Calculated properties

| Crystal | Space group | Case | Functional | Remark | Result | measured |
|---|---|---|---|---|---|---|
| Ga3AlAs2Sb2 | Cm | (010) surface, 10.5 Å film | hybrid DFT (HSE06) | - | surface ionization energy 5.2 eV | - |
| CuTiV<sub>2</sub> | P4mm | - | DFT (r2SCAN) | - | mean Bader basin volume (Ti) 11.6 Å³; mean Bader basin volume (V) 14.0 Å³; mean Bader basin volume (Cu) 16.8 Å³ | - |
| NiO<sub>6</sub>Ta<sub>2</sub> | P4<sub>2</sub>/mnm | - | r2SCAN+U | - | largest spin moment within a sphere 1.71 μB; best other order less best altermagnet -4.0 meV per magnetic atom | ordered moment = 1.93 μB (for Ni, at 2 K, by neutron diffraction, on a powder) |
| Al<sub>8</sub>Au<sub>3</sub>Ni | Pm-3m | - | r2SCAN+rVV10 | doubtful | density of states within about 0.4 eV of the Fermi level 0.293 states/eV per atom | - |
| As<sub>4</sub>Pd<sub>3</sub>SnSr<sub>2</sub> | P-4m2 | - | DFT (r2SCAN) | - | reflectance (450 nm) 40 %; reflectance (550 nm) 40 %; reflectance (633 nm) 46 %; reflectance (650 nm) 46 % | - |
| I<sub>6</sub>RbTl<sub>2</sub>U | R3 | - | r2SCAN+U | - | site moments (U) 2.87 μB | - |
| Rb<sub>3</sub>PO<sub>4</sub>·7H<sub>2</sub>O | P2<sub>1</sub> | - | DFT (r2SCAN) | - | nearest neighbours (H–O) 0.97 Å; nearest neighbours (P–O) 1.54 Å; nearest neighbours (Rb–O) 2.80 Å | - |
| Si<sub>66</sub>H<sub>34</sub> glass (mass density 2.218 g cm⁻³) | - | - | DFT (r2SCAN) | a learned potential made the glass | static dielectric constant 13.383 | - |
| K<sub>2</sub>Ni<sub>3</sub>S<sub>4</sub> | Fmmm | - | DFT (r2SCAN) | - | volume 21 Å³ per atom | K2Ni3S4 (Fddd): volume = 20.80 Å³/atom (diffraction) |
| AgAu<sub>6</sub>Pd | I4/mmm | - | PET-MAD-S 1.6 (machine-learned potential) | - | lowest optical phonon at the zone centre (negative if imaginary) 53.79 cm⁻¹ | - |
| cubic C(100) on top of orthorhombic CaZrO<sub>3</sub>(010) | - | - | r2SCAN+rVV10 | - | shortest distance across 1.29 Å | - |
| gamma-HTi | P4<sub>2</sub>/mmc | - | DFT (r2SCAN) | - | shear modulus 44 GPa; Young's modulus 119 GPa | - |
| Ag3SbO4 | P4122 | - | r2SCAN+SOC | The undoped crystal's own electrons and holes change the coefficient by 10 μV/K or more up to 10¹⁹ per cm³ at 300 K, up to 10²⁰ at 600 K and up to 10²¹ at 900 K, and the second set's often at heavier doping and lower temperature too. Those values, of which some even have their sign reversed, hang on the gap, and on giving electrons and holes the same relaxation time. r2SCAN usually makes a gap too narrow. HSE06 gives these bands a gap of 1.04 eV | undoped Seebeck coefficient (300 K) -316 μV/K; undoped Seebeck coefficient (600 K) -192 μV/K; undoped Seebeck coefficient (900 K) -161 μV/K | - |
| BaMgS<sub>3</sub>Sr | Pnma | - | r2SCAN+rVV10 | - | energy above hull 43 meV/atom; cohesive energy 4.71 eV/atom; density 3.72 g/cm³ | - |
| AlPdTm | Pnma | (100) surface plane, outermost layer Tm, subsurface Al | DFT (r2SCAN) | - | surface energy 1.5 J/m² | - |
| In<sub>3</sub>NO<sub>3</sub> | R-3m | - | DFT (r2SCAN) | - | computed band gap 0.6 eV | - |